According to r2SCAN, Au_Si in monoclinic Pt3Si (space group C2/m, monoclinic) (1 in 8) has a lattice parameter along the a axis of 7.812 Å, a cell length b of 7.818 Å, a c lattice constant of 5.432 Å, an average nearest-neighbor distance at the 6-coordinate dopant site of 2.696 Å and a relative change in volume per atom of 0.958 %.
According to r2SCAN+rVV10, triclinic MoN2F4 (space group P-1, triclinic) (-0.8% uniaxial strain along [100]) has a lattice parameter along the a axis of 3.237 Å, a cell length b of 4.496 Å, a c lattice constant of 7.574 Å, a crystallographic density D_x of 3.038 g/cm^3, a mean nearest-neighbour distance of 1.685 Å and a d_min(F–first shell) of 1.875 Å.
At the r2SCAN level, orthorhombic Sc3Pd (space group Immm, orthorhombic) shows a lattice parameter along the a axis of 3.438 Å, a cell length b of 4.888 Å, a c lattice constant of 10.04 Å, a crystallographic density D_x of 4.747 g/cm^3, a mean nearest-neighbour distance of 2.788 Å and a mean separation ⟨d⟩ between palladium and its 8 closest neighbors of 2.855 Å.
According to r2SCAN+rVV10, orthorhombic carbon diselenide (space group Cmce, orthorhombic) (at 6 GPa) has a lattice parameter along the a axis of 5.686 Å, a cell length b of 5.224 Å, a c lattice constant of 8.444 Å, a crystallographic density D_x of 4.501 g/cm^3, a mean nearest-neighbour distance of 1.691 Å and a d_min(C–first shell) of 1.691 Å.
At the PBEsol level, Be_Ir (site 1 of 2) in tetragonal FeIr3 (space group P4/mmm, tetragonal) (1 in 24) shows a lattice parameter along the a axis of 3.749 Å, a c lattice constant of 3.762 Å, an average nearest-neighbor distance at the 12-coordinate dopant site of 2.623 Å and a relative change in volume per atom of -1.052 %.
According to r2SCAN, trigonal Mg5ZnO6 (space group P-3m1, trigonal) has a lattice parameter along the a axis of 2.977 Å, a c lattice constant of 14.57 Å, a crystallographic density D_x of 4.200 g/cm^3, a mean nearest-neighbour distance of 2.099 Å, a d_min(O–first shell) of 2.087 Å and a maximum first-shell bond length around oxygen of 2.134 Å.
According to r2SCAN, orthorhombic Ge5Si4C (space group Imm2, orthorhombic) (+1.5% biaxial strain in the (001) plane) has a lattice parameter along the a axis of 3.814 Å, a cell length b of 3.859 Å, a c lattice constant of 26.56 Å, a crystallographic density D_x of 4.141 g/cm^3, a mean nearest-neighbour distance of 2.304 Å and a d_min(Ge–first shell) of 2.211 Å.
According to PBE, NdAlGe (space group I41md) has a lattice parameter along the a axis of 4.272 Å and a c lattice constant of 14.767 Å. Experiment gives it a = 4.231, c = 14.636 Å (tetragonal LaPtSi type, 173 K, single crystal x-ray diffraction).
According to r2SCAN+rVV10, cubic germanium selenide (at 2 GPa) has a lattice parameter along the a axis of 5.538 Å, a crystallographic density D_x of 5.928 g/cm^3, a mean nearest-neighbour distance of 2.769 Å and an average nearest-neighbor distance at the 6-coordinate Se site of 2.769 Å. In experiments on GeSe (high-temperature cubic B1, Fm-3m) at ambient pressure, a = 5.73 Å. In experiments on GeSe (orthorhombic, Pnma) at ambient pressure, the density is 5.529 g/cm³.
At the r2SCAN+rVV10 level, monoclinic YGaI4 (space group C2/m, monoclinic) shows a lattice parameter along the a axis of 15.62 Å, a cell length b of 4.401 Å, a c lattice constant of 7.963 Å, a crystallographic density D_x of 4.622 g/cm^3, a mean nearest-neighbour distance of 3.043 Å and a conventional unit cell angle β of 119.0 °.
At the r2SCAN level, Ruddlesden-Popper Ba2SnO4 (space group I4/mmm) shows a lattice parameter along the a axis of 4.159 Å, a c lattice constant of 13.31 Å, a crystallographic density D_x of 6.598 g/cm^3 and a mean nearest-neighbour distance of 2.235 Å. When Ba2SnO4 (I4/mmm) is measured, a = 4.13, c = 13.27 Å. When Ba2SnO4 (I4/mmm) is measured, the density is 6.4 g/cm³ (nanostructure, experimental, nanocrystalline powder, hydrostatic in toluene).
According to r2SCAN, Zr4SiN5 (space group R-3m) (at 2 GPa) has a lattice parameter along the a axis of 3.098 Å, a c lattice constant of 40.30 Å, a crystallographic density D_x of 6.888 g/cm^3, a mean nearest-neighbour distance of 2.175 Å, a d_min(N–first shell) of 2.038 Å and a maximum first-shell bond length around nitrogen of 2.265 Å.
According to r2SCAN, monoclinic CoRh2Se4 (space group C2/m, monoclinic) has a lattice parameter along the a axis of 12.61 Å, a cell length b of 3.723 Å, a c lattice constant of 6.498 Å, a crystallographic density D_x of 7.363 g/cm^3, a mean nearest-neighbour distance of 2.506 Å and a conventional unit cell angle β of 120.9 °.
According to HSE06+D3, monoclinic C12H6N2O2S (space group P21/c, monoclinic) has a lattice parameter along the a axis of 4.544 Å, a cell length b of 20.82 Å, a c lattice constant of 11.54 Å, a crystallographic density D_x of 1.581 g/cm^3, a mean nearest-neighbour distance of 1.216 Å and a conventional unit cell angle β of 111.3 °. In the lab, C12H6N2O2S (P21/c) shows a = 4.43 Å (single crystal, 120 K, single-crystal X-ray diffraction, on the paper's own axes).
At the HSE06 level, monoclinic Y2OS2 (space group P21/c, monoclinic) shows a lattice parameter along the a axis of 8.256 Å, a cell length b of 6.868 Å, a c lattice constant of 6.844 Å, a crystallographic density D_x of 4.475 g/cm^3, a mean nearest-neighbour distance of 2.445 Å and a conventional unit cell angle β of 99.42 °. In the lab, it shows a = 8.255, b = 6.885, c = 6.853 Å (293 K, X-ray diffraction, on the paper's own axes).
According to PBEsol, Pt_Ru (next to 3 Sb and 6 U) in hexagonal URuSb (space group P-62m, hexagonal) (1 in 9) has a lattice parameter along the a axis of 7.273 Å, a c lattice constant of 3.963 Å, an average nearest-neighbor distance at the 9-coordinate dopant site of 2.935 Å and a relative change in volume per atom of 0.826 %.